{"compound": "Y2Ru2Sn2C", "space_group": "C2/m", "method": "DFT-r2SCAN", "remark": "metallic, and in good metals electrons carry most of the heat", "B/G": 2.39, "longitudinal wave velocity [km/s]": 4.65, "transverse speed of sound [km/s]": 2.41, "mean sound speed [km/s]": 2.70, "T_Debye [K]": 296, "κ_min [W/m·K]": 0.72}
{"compound": "Bi2TeSe2", "space_group": "R3m", "system": "temperature: 300 K", "method": "r2SCAN+rVV10", "frequency below which phonons contribute 50% of κ_L [cm^-1]": 26, "frequency below which phonons contribute 90% of κ_L [cm^-1]": 85}
{"compound": "Cu2CdCl4", "space_group": "I-42m", "method": "DFT (LDA)", "remark": "doubtful: it includes the strain energy of another functional's geometry", "enthalpy of formation [eV per atom]": -0.8}
{"compound": "ordered Ge0.3125Si0.6875", "space_group": "P1", "system": "interstitial H atom", "method": "DFT-HSE06", "charge-state transition level (+/−) referenced to the VBM [eV]": 0.54, "charge-state transition level (+/−) under the CBM [eV]": 0.54}
{"compound": "Dy0.125Ga1.875O3", "space_group": "C2/m", "system": "random solid solution", "method": "DFT-HSE06", "remark": "4f levels left out", "computed direct gap E_g^dir [eV]": 4.31}
{"compound": "RbCrGe2Cl8", "space_group": "P-3", "method": "r2SCAN+U+rVV10", "enthalpy of formation [eV per atom]": -1.3}
{"compound": "ZrGe3", "space_group": "Cmcm", "method": "DFT-r2SCAN", "⟨ε_2^inter⟩ (800–2500 nm)": 41}
{"compound": "LiTi3S6", "space_group": "P-3m1", "method": "r2SCAN+rVV10", "u_rms,∥c(Li, 298 K) [Å]": 0.123, "root-mean-square displacement of lithium perpendicular to the c axis at 298 K [Å]": 0.142, "u_rms,∥c(Ti, 298 K) [Å]": 0.103, "root-mean-square displacement of titanium perpendicular to the c axis at 298 K [Å]": 0.097, "u_rms,∥c(S, 298 K) [Å]": 0.090, "root-mean-square displacement of sulfur perpendicular to the c axis at 298 K [Å]": 0.084}
{"compound": "V9S8", "space_group": "P1", "method": "v2-sregTM", "computed band gap E_g [eV]": 0.0}
{"compound": "LuTiN2", "space_group": "P4/nmm", "method": "r2SCAN+rVV10", "elastic shear modulus [GPa]": 173, "tensile modulus [GPa]": 413}
{"compound": "ClF3", "space_group": "Pnma", "method": "r2SCAN+rVV10", "mean atomic volume [Å³/atom]": 14, "experimental value": "ClF3 (P21/c): volume = 16.09 Å³/atom (diffraction)"}
{"compound": "CaV2O5", "space_group": "Pmmn", "method": "PBEsol+U", "clamped-ion dielectric permittivity ε(∞)": 4.51, "vibrational part of the static dielectric constant": 5.42, "optical refractive index": 2.12, "optical birefringence": 0.167, "sub-gap reflectivity R": 0.130, "electronic polarisability [Å³ per formula unit]": 12.8}
{"compound": "amorphous W–Ta–B (45 at.% W, 23 at.% Ta and 32 at.% B)", "method": "DFT-r2SCAN", "remark": "a learned potential made the glass; this method failed its lab check", "total thermal conductivity λ at T = 100 K [W/m·K]": 1.85, "total thermal conductivity λ at T = 150 K [W/m·K]": 2.59, "total thermal conductivity λ at T = 200 K [W/m·K]": 3.31, "total thermal conductivity λ at T = 250 K [W/m·K]": 4.01, "total thermal conductivity λ at T = 400 K [W/m·K]": 6.11, "total thermal conductivity λ at T = 500 K [W/m·K]": 7.52}
{"compound": "Co2Ga2Sn(0001) surface", "space_group": "P-3m1", "system": "outermost layer Ga, subsurface Co", "method": "DFT-r2SCAN", "E_surf [J/m²]": 1.6}
{"compound": "CsBiF4", "space_group": "Cmcm", "method": "DFT-r2SCAN", "computed band gap E_g [eV]": 4.0}
{"compound": "PbAc2NiO6", "space_group": "C2/m", "method": "DFT-HSE06", "size of the largest magnetic moment inside any nickel atomic sphere [μB]": 1.69}
{"compound": "MnGaSi", "space_group": "Pnma", "method": "DFT-r2SCAN", "computed band gap E_g [eV]": 0.6}
{"compound": "Ti0.25Zr0.75O2", "space_group": "P21/c", "system": "random solid solution", "method": "DFT-r2SCAN", "mean atomic volume [Å³/atom]": 11}
{"compound": "YMgScS4", "space_group": "Imma", "method": "r2SCAN shifted to the HSE06 gap", "computed E_onset − E_g [eV]": 0.46, "threshold energy for direct absorption of 10 per micrometer [eV]": 3.65, "direct contribution to the absorption coefficient at 589 nm [per μm]": 0.00, "η_max of an ideal 0.5 μm thick solar cell (direct transitions only) [%]": 3.5}
{"compound": "CdHgZn2Se4", "space_group": "Cm", "system": "[100] axis strained uniaxially by -1%", "method": "DFT-r2SCAN", "E_strain [meV atom⁻¹]": 0.445, "uniaxial stress σ (positive in tension) [GPa]": -0.553}
{"compound": "Mg11Hg4GeTe16", "space_group": "C222", "method": "HSEsol", "computed band gap E_g [eV]": 0.7}
{"compound": "Cs2GeI2Cl4", "space_group": "I4/mmm", "method": "r2SCAN+rVV10 shifted to the HSE06 gap", "refractive index at 589 nm (E ⊥ c)": 2.15, "refractive index n_c at 589 nm": 2.44}
{"compound": "SrMo3O6(PO4)2", "space_group": "P21/m", "system": "(001) surface, ending in O over O and O", "method": "r2SCAN+U", "computed surface band gap [eV]": 1.93}
{"compound": "K2Mg2(SO4)3", "space_group": "P213", "method": "DFT-HSE06", "enthalpy of formation [eV per atom]": -2.0}